formula & space group & case & theory & remark & result & experimental value \\
\hline
strontium osmium oxide (SrOsO3) & C2/m & - & DFT-r2SCAN & - & Vzz(Sr) 1.07 ×10²¹ V/m²; strontium electric field gradient (EFG) asymmetry parameter 0.55; Sr quadrupolar coupling magnitude 7.87 MHz; highest Sr NQR frequency 1.28 MHz & - \\
Cs4HClBr2 & P2/m & - & DFT-r2SCAN & - & bulk modulus K 11 GPa & - \\
BaPtSeO6 & P312 & fixed BaPtTeO6 cell & DFT-PBEsol & - & calculated energy band gap 1.61 eV & - \\
EuTiO3 & Pm-3m & - & r2SCAN+D3 & - & bulk modulus K 200 GPa & bulk modulus = 180.9 GPa (cubic perovskite, powder, 300 K, high-pressure x-ray diffraction) \\
cesium terbium magnesium telluride (CsTbMgTe3) & Cmcm & - & r2SCAN+rVV10 & 4f levels left out & convex hull distance ΔE_hull 0.0 meV atom⁻¹; crystal density 5.21 g/cm³; ΔEf with SOC -1.456 eV atom⁻¹ & - \\
yttrium indium iodide (YInI6) & C2 & nanosheet, number of layers: 2 & DFT (LDA) & - & calculated direct band gap 1.637 eV & - \\
titanium trisulphide & Cmcm & - & DFT (LDA) & - & lowest q = 0 optical phonon frequency ν_opt (minus sign if imaginary) 55.29 cm-1 & - \\
C8H6Br2O & P212121 & - & r2SCAN+SOC & - & r2SCAN band gap with spin-orbit coupling 3.33 eV & - \\
CrPS & P213 & - & r2SCAN shifted to the HSE06 gap & - & optical absorption coefficient for vertical transitions at a wavelength of 589 nm 0.00 per μm; ideal solar conversion efficiency of a 0.5 micron thick PV cell without phonon-assisted absorption 12.5 % & - \\
Sc3Zr2Sb3 & P63/mcm & - & DFT-r2SCAN & - & Sc 3d partial density of states at the Fermi level per eV per Sc atom 0.58; Zr 4d partial density of states at the Fermi level per eV per Zr atom 0.89; Sb 5s partial density of states at the Fermi level per eV per Sb atom 0.008; Sb 5p partial density of states at the Fermi level per eV per Sb atom 0.080 & - \\
thallium scandium niobium chloride (Tl2ScNb6Cl18) & R-3 & - & DFT-r2SCAN & - & average Bader charge of Tl 0.82 e; average Bader charge of Sc 2.04 e; average Bader charge of Nb 1.33 e; average Bader charge of Cl -0.65 e & - \\
zirconium molybdenum phosphide (ZrMoP) & P-62m & (11-20) facet, 2 Mo termination above 3 P & DFT-r2SCAN & - & E_vac − EF 3.71 eV & - \\
AgPt2IrSe6 & P-31m & (0001) surface & r2SCAN+rVV10 & - & E_surf 0.38 J m-2 & - \\
LaPt5Sn2 & Immm & - & DFT-r2SCAN & - & atomic volume 20.0 Å³/atom & - \\
niobium(IV) fluoride & I4/mmm & +3% equibiaxial strain in (001), other strain components zero & r2SCAN+D3(BJ) & - & ΔE vs. the undeformed cell 22.84 meV atom⁻¹; average in-plane stress (tensile positive) 8.532 GPa & - \\
Ba3Mg4In2 & C2/m & - & DFT-r2SCAN & - & DOS at EF 0.78 per eV per atom & - \\
cesium lanthanum double tungstate & C2/c & - & DFT-r2SCAN & - & La quadrupolar coupling magnitude 41.8 MHz; highest La NQR frequency 8.47 MHz; Vzz(W) 33.0 ×10²¹ V/m²; tungsten electric field gradient (EFG) asymmetry parameter 0.62 & - \\
Ir-In-Al compound Ir3InAl2 & P4/mmm & (110) facet, thickness t = 6.3 Å & MS1 & - & E_vac − EF 4.94 eV & - \\
MgBeSi2P4 & I-4 & Mg_Be, at the allowed chemical potentials that minimize its formation energy & r2SCAN with HSE06 band edges & Its formation energy is below zero at every Fermi level, so either the crystal takes up this defect in bulk, or a competing phase that would limit it isn't listed & formation energy at the VBM for charge state 0 -0.12 eV & - \\
Mg-Au-Bi compound MgAu4Bi5 & C2/m & - & r2SCAN+rVV10 & - & average Bader charge of Mg 1.62 e; average Bader charge of Au -0.87 e; average Bader charge of Bi 0.37 e & - \\
Zr-Fe-Ga compound ZrFe6Ga6 & Immm & - & DFT-r2SCAN & - & magnetic moment per atom 1.07 μ_B/atom & - \\
glassy 82.4SiO2–11.8Al2O3–5.9Ta2O5 (mol%) & - & - & a learned potential & - & density (d) 2.776 g/cm³; number density 66.351 atoms/nm³; mean cation coordination number 4.107 & - \\
C11H10Cl2CuIN2S2 & P-1 & - & r2SCAN+rVV10 & - & Vzz(Cu) -3.76 ×10²¹ V/m²; copper electric field gradient (EFG) asymmetry parameter 0.77; Cu quadrupolar coupling magnitude 20.0 MHz; highest Cu NQR frequency 10.9 MHz; Vzz(I) 27.0 ×10²¹ V/m²; iodine electric field gradient (EFG) asymmetry parameter 0.45 & - \\
SnP2S6 & R3 & - & r2SCAN+SOC & - & intrinsic Saa(900 K) -43 uV/K; Seebeck coefficient along c at zero doping and T = 900 K -654 uV/K & - \\